Within PBEsol, NaI [Fm-3m] is found to have a linear CTE α_avg (300 K) of 41.69 ppm/K, a macroscopic Grüneisen parameter at 300 K of 1.731, a Cp (300 K) of 52.14 J/(mol K) and a standard entropy at 298.15 K of 97.72 J/(mol K). Measurements on it find a linear thermal expansion coefficient of 45.1 10⁻⁶/K (283 K), a Grüneisen parameter of 1.66 (NaCl structure, 298 K, thermal expansion data), a heat capacity of 52.1 J/(mol K) (298 K) and a standard entropy of 98.5 J/(mol K) (298 K).
rock salt zirconium(IV) carbide (ZrC) was studied in PBE, where its linear CTE α_avg (300 K) equals 5.925 ppm/K, its macroscopic Grüneisen parameter at 300 K equals 1.628, its Cp (300 K) equals 38.54 J/(mol K) and its standard entropy at 298.15 K equals 34.32 J/(mol K). In experiments on it, the linear thermal expansion coefficient is 6.7 10⁻⁶/K (face-centred cubic, 293 to 873 K), the heat capacity is 38 J/(mol K) and the standard entropy is 33.3 J/(mol K) (cubic, 298 K).
ordered Hf0.5Zr0.5NiSn [P-4m2, No. 115] was studied in PBEsol, where its linear CTE α_avg (300 K) equals 7.981 ppm/K, its macroscopic Grüneisen parameter at 300 K equals 1.563, its Cp (300 K) equals 71.22 J/(mol K) and its standard entropy at 298.15 K equals 95.97 J/(mol K).
Within PBEsol, CdHg3S4 [Cm] is found to have a linear CTE α_avg (300 K) of 1.962 ppm/K, a macroscopic Grüneisen parameter at 300 K of 0.231, a Cp (300 K) of 187.28 J/(mol K) and a standard entropy at 298.15 K of 336.72 J/(mol K).
Within PBEsol, zinc-blende ZnSe [F-43m] is found to have a linear CTE α_avg (300 K) of 7.437 ppm/K, a macroscopic Grüneisen parameter at 300 K of 0.834, a Cp (300 K) of 47.54 J/(mol K) and a standard entropy at 298.15 K of 72.28 J/(mol K). When ZnSe (F-43m) is measured, the linear thermal expansion coefficient is 7.8 10⁻⁶/K (300 K, handbook value), the Grüneisen parameter is 0.75 (high-temperature value, thermal expansion), the heat capacity is 49 J/(mol K) (sphalerite) and the standard entropy is 71.94 J/(mol K) (α, 298.15 K, third law, selected value, low-temperature heat capacity).
antifluorite dilithium sulfide (Li2S) [Fm-3m, No. 225] was studied in PBEsol, where its linear CTE α_avg (300 K) equals 21.61 ppm/K, its macroscopic Grüneisen parameter at 300 K equals 1.208, its Cp (300 K) equals 63.78 J/(mol K) and its standard entropy at 298.15 K equals 58.83 J/(mol K). In the lab, it shows a standard entropy of 61 J/(mol K) (298 K).
Within PET-OMAD-S (machine-learned potential), rock salt lithium chloride (LiCl) [Fm-3m, No. 225] (at 5 GPa) is found to have a linear CTE α_avg (300 K) of 21.86 ppm/K, a macroscopic Grüneisen parameter at 300 K of 1.484, a Cp (300 K) of 45.68 J/(mol K) and a standard entropy at 298.15 K of 50.36 J/(mol K). As measured, LiCl (Fm-3m) has a linear thermal expansion coefficient of 44.8 10⁻⁶/K (crystallites supported on Dy2O3/MgO catalyst, from shift of d-values below melting, high-temperature XRD). As measured, LiCl (Fm-3m) at ambient pressure has a heat capacity of 48.03 J/(mol K) (298.15 K) and a standard entropy of 59 J/(mol K) (298 K). As measured, LiCl (rock salt, Fm-3m) at ambient pressure has a Grüneisen parameter of 1.809 (295 K).
Within PET-OMAD-S (machine-learned potential), CsK2La3S6 [C2/m, No. 12] is found to have a linear CTE α_avg (300 K) of 24.88 ppm/K, a macroscopic Grüneisen parameter at 300 K of 2.081, a Cp (300 K) of 301.7 J/(mol K) and a standard entropy at 298.15 K of 470.8 J/(mol K).
Within PET-OMAD-S (machine-learned potential), Ti2CN [P4/mmm, No. 123] is found to have a linear CTE α_avg (300 K) of 6.888 ppm/K, a macroscopic Grüneisen parameter at 300 K of 1.767, a Cp (300 K) of 70.48 J/(mol K) and a standard entropy at 298.15 K of 52.72 J/(mol K). Experiment gives TiC0.5N0.5 (alloy, Fm-3m) a linear thermal expansion coefficient of 8.8 10⁻⁶/K (298 to 1273 K, high-temperature powder XRD).
rock salt lead monoselenide (PbSe) was studied in PET-OMAD-S (machine-learned potential), where its linear CTE α_avg (300 K) equals 22.02 ppm/K, its macroscopic Grüneisen parameter at 300 K equals 2.195, its Cp (300 K) equals 51.36 J/(mol K) and its standard entropy at 298.15 K equals 105.32 J/(mol K). In the lab, it shows a linear thermal expansion coefficient of 19.4 10⁻⁶/K (295 K), a Grüneisen parameter of 2 (powder, 298 K, thermodynamic), a heat capacity of 50.2 J/(mol K) and a standard entropy of 102.5 J/(mol K) (298.15 K, evaluated compilation).
Within PET-OMAD-S (machine-learned potential), Nb6SnSb [Pm-3, No. 200] is found to have a linear CTE α_avg (300 K) of 8.517 ppm/K, a macroscopic Grüneisen parameter at 300 K of 1.864, a Cp (300 K) of 193.12 J/(mol K) and a standard entropy at 298.15 K of 274.48 J/(mol K).
LiAsF6 [R-3] was studied in PBEsol (remark: doubtful), where its linear CTE α_avg (300 K) equals 53.13 ppm/K, its CTE perpendicular to c at 300 K equals 67.24 ppm/K, its α_c at 300 K equals 24.90 ppm/K, its macroscopic Grüneisen parameter at 300 K equals 0.979, its Cp (300 K) equals 164.16 J/(mol K) and its standard entropy at 298.15 K equals 178.72 J/(mol K). Measurements on LiAsF6 (R-3) find a heat capacity of 162.5 J/(mol K) (298.15 K, adiabatic calorimetry) and a standard entropy of 173.4 J/(mol K) (298.15 K, adiabatic calorimetry).
bcc elemental barium (Ba) was studied in PBEsol, where its linear CTE α_avg (300 K) equals 19.64 ppm/K, its macroscopic Grüneisen parameter at 300 K equals 0.727, its Cp (300 K) equals 26.04 J/(mol K) and its standard entropy at 298.15 K equals 62.60 J/(mol K). In experiments on it, the linear thermal expansion coefficient is 19 10⁻⁶/K (mean, mostly over 0-100 C), the Grüneisen parameter is 0.86 (bcc), the heat capacity is 28.07 J/(mol K) (bcc, 298 K) and the standard entropy is 62.8 J/(mol K) (bcc, 298 K).
Within PBEsol, MgCdTe2 [Cm] is found to have a linear CTE α_avg (300 K) of 2.990 ppm/K, a macroscopic Grüneisen parameter at 300 K of 0.295, a Cp (300 K) of 95.76 J/(mol K) and a standard entropy at 298.15 K of 174.40 J/(mol K).
Within PBE, CsCl-type YZn is found to have a linear CTE α_avg (300 K) of 13.03 ppm/K, a macroscopic Grüneisen parameter at 300 K of 1.327, a Cp (300 K) of 50.80 J/(mol K) and a standard entropy at 298.15 K of 85.32 J/(mol K).
Cs2KLa3S6 [C2/m, No. 12] was studied in PBEsol, where its linear CTE α_avg (300 K) equals 14.71 ppm/K, its macroscopic Grüneisen parameter at 300 K equals 1.378, its Cp (300 K) equals 291.5 J/(mol K) and its standard entropy at 298.15 K equals 464.6 J/(mol K).